First-principles data

crystal	symmetry	case	theory	remark	result	experimental value
trigonal BaMoAsO6	#149	-	r2SCAN+U	-	formation energy per atom -2.18 eV atom⁻¹	-
Li(100)/ZrMo2(100) interface	-	-	r2SCAN+rVV10	-	ideal work of separation (W_sep) 2.27 J/m^2; shortest interatomic distance across the interface 2.70 angstrom; contact potential difference -0.845 eV	-
SrLi2SiTe4	I222	-	SOGGA	-	formation energy per atom -0.80 eV atom⁻¹	-
monoclinic PdS2 (palladium disulfide)	#12	-	r2SCAN+SOC	The undoped crystal's own electrons and holes change the coefficient by 10 μV/K or more up to 10¹⁹ per cm³ at 300 K, up to 10²⁰ at 600 K and up to 10²⁰ at 900 K, and the second set's often at heavier doping and lower temperature too. Those values, of which some even have their sign reversed, hang on the gap, and on giving electrons and holes the same relaxation time. r2SCAN usually makes a gap too narrow. HSE06 gives these bands a gap of 0.84 eV	thermoelectric power of the undoped crystal along its lowest-resistivity direction at room temperature -194 μV/K; thermoelectric power of the undoped crystal along its lowest-resistivity direction at 600 K -124 μV/K; thermoelectric power of the undoped crystal along its lowest-resistivity direction at 900 K -97 μV/K; Seebeck coefficient S of the undoped material at room temperature along the axis of second-highest conductivity -205 μV/K; Seebeck coefficient S of the undoped material at 600 K along the axis of second-highest conductivity -189 μV/K; Seebeck coefficient S of the undoped material at 900 K along the axis of second-highest conductivity -185 μV/K	-
orthorhombic HgCl2 (mercuric chloride)	#62	-	r2SCAN+rVV10	-	occupation n_5d per Hg atom 9.9; DOS-weighted average of E − E_VBM over occupied Hg 5d states -5.23 eV; occupation n_3p per Cl atom 5.5; DOS-weighted average of E − E_VBM over occupied Cl 3p states -1.50 eV	-
Mo5Ag2	C2/m	-	PET-OMat-S (machine-learned potential)	without LO-TO splitting	highest optical phonon frequency at Γ 222 cm⁻¹	-
nordenskiöldine (CaSn(BO3)2)	-	nitrogen-on-oxygen substitution	DD-RSH-CAM	-	E(3+/2+) - E_VBM 0.84 eV; E_CBM - E(3+/2+) 7.15 eV; E(2+/+) - E_VBM 2.62 eV; E_CBM - E(2+/+) 5.37 eV; E(+/0) - E_VBM 3.04 eV; E_CBM - E(+/0) 4.95 eV	-
tetragonal GaPSe4	#82	-	r2SCAN+rVV10	-	11 component of the elastic stiffness tensor in Voigt notation 45.7 GPa; 12 component of the elastic stiffness tensor in Voigt notation 3.6 GPa; 13 component of the elastic stiffness tensor in Voigt notation 26.0 GPa; 33 component of the elastic stiffness tensor in Voigt notation 44.6 GPa; 44 component of the elastic stiffness tensor in Voigt notation 29.3 GPa; 66 component of the elastic stiffness tensor in Voigt notation 15.1 GPa	-
monoclinic Cd3Zn3S2Te3Se	#6	-	PET-OMAD-S (machine-learned potential)	-	isotropic shear modulus μ (Hill approximation) 19.62 GPa; Hill Young's modulus EH 52.17 GPa; largest normal-mode wavenumber at the simulation cell's Brillouin-zone center 294.8 cm⁻¹; mixing energy relative to Cd3Zn3S2Se4 and Cd3Zn3S2Te4 in the Pm structure -1.168 meV atom⁻¹; Hill-averaged Poisson ratio 0.330; polycrystalline longitudinal elastic wave velocity vl 3.751 km s⁻¹	-
fluorite thorium dioxide	-	-	HSE06	-	calculated smallest direct band-gap energy Eg,dir 6.23 eV; calculated band gap with SOC 6.11 eV; volumetric mass density 10.09 g/cc; energy above the lowest-energy combination of other phases -356 meV atom⁻¹	band gap = 5.4 eV (fluorite (cubic), single crystal, spectroscopic ellipsometry), density = 10.03 g/cm³ (given as specific gravity)
rhombohedral AlTe (aluminum monotelluride)	#160	at 6 GPa	HSE06+D3(BJ)	-	calculated band gap 0.82 eV	-
hexagonal CoRu3	#187	at a temperature of 300 K	r²SCAN	-	percentage ratio of third-order to harmonic forces under classical thermal sampling 14; percentage share of four-phonon interactions in the scattering of heat-conducting phonons 13; percentage contribution of tunneling to thermal conductivity 1	-
tetragonal Ni5Ir4Ga4	#87	-	r²SCAN	-	total magnetic moment per atom 0.16 μ_B/atom	-
hexagonal lithium peroxide	-	chlorine-on-oxygen substitution, μi fixed by the host's decomposition phases	r2SCAN with HSE06 band edges	-	formation energy for EF in the middle of the band gap 2.57 eV	-
C12H14N4O4Zn	C2/c	-	r2SCAN+rVV10	-	Pugh ratio (K/G) 4.45; longitudinal acoustic velocity 3.66 km s⁻¹; sound velocity vT (shear mode) 1.52 km s⁻¹; mean sound velocity vm 1.72 km s⁻¹; Debye temperature θD 240 K; κ_min 0.82 W/m·K	-
hexagonal Sc6IrAs2(10-10) slab	#189	thickness t = 19.0 Å	HSE06	-	electron work function 2.97 eV	-
hexagonal Hf2ZrB6	#191	-	r²SCAN	-	total magnetic moment per atom 0.00 μ_B/atom	-
hexagonal Sc4AuC2As	#187	-	r²SCAN	-	net spin magnetic moment including spin–orbit interaction 0.12 μB per formula unit	-
orthorhombic CdSn2O5	#63	-	HSE06	-	atomic volume 14.0 Å³ per atom	-
rock-salt CaO	Fm-3m	-	an independent-particle absorption spectrum (r2SCAN, shifted to HSE06's gap)	-	calculated blueshift of the optical absorption onset from the electronic band gap 0.42 eV; birefringence (λ = 589 nm) 0.000; index of refraction n for 589 nm light 1.84	refractive index = 1.83 (at 589.3 nm, 293 K)
orthorhombic NaCa2Br5	#63	-	HSE06	-	calculated band gap 5.51 eV	-
tetragonal CdAs2 (cadmium diarsenide)	#98	temperature: 900, bands: hse06, carriers: electrons, doping: 19	phonons at Γ and the response to a field (r2SCAN+rVV10)	-	zero-frequency dielectric constant ε(0) given to AMSET 17.7; ħω_po 13 meV	-
SrCa2ScSe4	P2/m	-	r2SCAN+rVV10	-	real relative permittivity (n² − k²) at 633 nm 3.2; imaginary permittivity ε″ at 633 nm 1.1	-
monoclinic C14H12BBrN2O2	#12	-	r2SCAN+rVV10	-	CBM effective mass 21.00 m_0	-
monoclinic Fe5Rh	#12	-	MACE-MPA-0 (machine-learned potential)	-	formation energy per atom -0.01 eV atom⁻¹	-
hexagonal Sc6RuSe2	#189	at 3 GPa	LDA	-	density of states N(E) averaged over approximately EF ± 0.2 eV 0.990 states/eV per atom	-
tetragonal La2PdPt3Sn4	#115	-	r²SCAN	-	occupation n_5d per La atom 2.1; mean energy of the filled lanthanum 5d states measured from the Fermi level -2.37 eV; occupation n_4f per La atom 0.2; mean energy of the filled lanthanum 4f states measured from the Fermi level -1.84 eV; occupation n_4d per Pd atom 9.3; mean energy of the filled palladium 4d states measured from the Fermi level -3.18 eV	-
orthorhombic ScCr6Ge6(100) slab	#38	terminated by Ge over 3 Cr	r²SCAN	-	electron work function 4.90 eV	-
tetragonal Mo2Ir3Zn	#123	-	r²SCAN	-	ε2^inter(3 eV) 24; ε2^inter(5 eV) 12	-
hexagonal Zr2CoAl3	#194	-	r²SCAN	-	Co quadrupolar coupling constant CQ (absolute value) 30.2 MHz; highest nuclear quadrupole resonance frequency of cobalt 6.47 MHz; principal component of the electric field gradient at the aluminum site -1.53 ×10²¹ V/m²; EFG asymmetry parameter η at the Al site 0.39; Al quadrupolar coupling constant CQ (absolute value) 5.43 MHz; highest nuclear quadrupole resonance frequency of aluminum 1.58 MHz	-
SrAg5(0001)/Hf2Te(100) interface	-	-	r2SCAN+rVV10	-	ideal work of separation (W_sep) 1.65 J/m^2; shortest interatomic distance across the interface 2.78 angstrom; contact potential difference 0.08 eV	-
monoclinic Tl3RhO3	#11	-	r2SCAN+rVV10	-	N(EF) including spin-orbit coupling 0.08 per eV per atom	-